Researchers measured Tl2NaMoF6 (elpasolite, Fm-3m, 40 atoms per cell, powder diffraction) and found that its unit-cell volume is 647.2 Å³.
When KLi3Si12Sn2O30 (P6/mcc, 96 atoms per cell, diffraction) is measured, the unit-cell volume is 1236 Å³.
Researchers measured LuBO3 (R-3c, hexagonal axes, 30 atoms per cell, powder diffraction) and found that its unit-cell volume is 339 Å³.
When VSi2 (P6222, 9 atoms per cell) is measured, the unit-cell volume is 115.3 Å³.